First-principles data

With r²SCAN, we obtain for BiSc₄N₃ (P6₃/mmc, No. 194) a convex hull distance ΔE_hull of 129 meV per atom, an E_coh of 5.81 eV per atom, a DOS at the Fermi level of 0.32 per eV per atom, a bare electronic specific heat coefficient γ of 6.08 mJ/(mol K²), a ρ of 6.21 g/cm^3 and a formation energy with SOC of -1.709 eV per atom.
With r2SCAN+rVV10, we obtain for Cs₃Sb₂ (C2/c, No. 15) a convex hull distance ΔE_hull of 21 meV per atom, an E_coh of 2.19 eV per atom, a DOS at the Fermi level of 0.62 per eV per atom, a bare electronic specific heat coefficient γ of 7.30 mJ/(mol K²), a ρ of 4.44 g/cm^3 and a formation energy with SOC of -0.610 eV per atom.
Calculations on NiPt₂O₆ (P3̄1m, No. 162) with r²SCAN yield a convex hull distance ΔE_hull of 114 meV per atom, an E_coh of 4.27 eV per atom, a DOS at the Fermi level of 0.50 per eV per atom, a bare electronic specific heat coefficient γ of 10.62 mJ/(mol K²), a ρ of 9.54 g/cm^3 and a formation energy with SOC of -0.625 eV per atom.
Calculations on hexagonal close-packed Os with GGA-PBEsol yield a mean coefficient of linear thermal expansion at T = 300 K of 4.699 ppm/K, a Grüneisen coefficient at a temperature of 300 K of 2.186, a constant-pressure heat capacity (Cp) at 300 K of 24.22 J/(mol K) and a S(298.15 K) of 31.86 J/(mol K). As measured, it has a linear thermal expansion coefficient of 5 10⁻⁶/K (hexagonal, 298 K), a Grüneisen parameter of 2 (close-packed), a heat capacity of 24.7 J/(mol K) (298.15 K, evaluated compilation) and a standard entropy of 32.6 J/(mol K) (298.15 K).
Calculations on Ag₅AuF₈ (I4̄, No. 82) with r²SCAN yield a phonon entropy at 50 K of 101 J/(mol K), a phonon entropy at 100 K of 224 J/(mol K), a phonon entropy at 200 K of 405 J/(mol K), a phonon entropy at 298 K of 529 J/(mol K), a phonon entropy at 600 K of 762 J/(mol K) and a phonon entropy at 1000 K of 938 J/(mol K).
Calculations on Ti₄CN₃ (Pmmm, No. 47) with PBEsol+DMFT yield a γ of 8.880 mJ/(mol K²).
Calculations on In4Bi3Sb (P-43m) with GGA-PBEsol yield a mean coefficient of linear thermal expansion at T = 300 K of 4.324 ppm/K, a Grüneisen coefficient at a temperature of 300 K of 0.443, a constant-pressure heat capacity (Cp) at 300 K of 195.36 J/(mol K) and a S(298.15 K) of 395.04 J/(mol K).
Calculations on Ni7Ga3 (C2/m) with r²SCAN yield a convex hull distance ΔE_hull of 12 meV per atom, an E_coh of 4.41 eV per atom, a DOS at the Fermi level of 0.49 per eV per atom, a bare electronic specific heat coefficient γ of 11.6 mJ/(mol K²) and a ρ of 9.16 g/cm^3.
Calculations on Y6Au2N (P21/c) with r²SCAN yield a convex hull distance ΔE_hull of 18 meV per atom, an E_coh of 4.93 eV per atom, a DOS at the Fermi level of 0.71 per eV per atom, a bare electronic specific heat coefficient γ of 15.12 mJ/(mol K²), a ρ of 7.04 g/cm^3 and a formation energy with SOC of -0.914 eV per atom.
With r²SCAN, we obtain for MnRu₃Si₂ (P4/mmm, No. 123) a convex hull distance ΔE_hull of 61 meV per atom, an E_coh of 5.79 eV per atom, a DOS at the Fermi level of 0.43 per eV per atom, a bare electronic specific heat coefficient γ of 6.06 mJ/(mol K²) and a ρ of 9.01 g/cm^3.
Calculations on Na₂S·5H₂O (Cmcm, No. 63) with r2SCAN+rVV10 yield an isochoric heat capacity CV at T = 50 K of 45 J/(mol K), an isochoric heat capacity CV at T = 100 K of 117 J/(mol K), an isochoric heat capacity CV at T = 200 K of 198 J/(mol K), an isochoric heat capacity CV at T = 298 K of 245 J/(mol K), an isochoric heat capacity CV at T = 600 K of 313 J/(mol K) and an isochoric heat capacity CV at T = 1000 K of 356 J/(mol K).
With PBEsol+DMFT, we obtain for RuNi₂Al₃ (P3̄m1, No. 164) (+0.75% biaxial strain in the (11-20) plane) a γ of 8.076 mJ/(mol K²).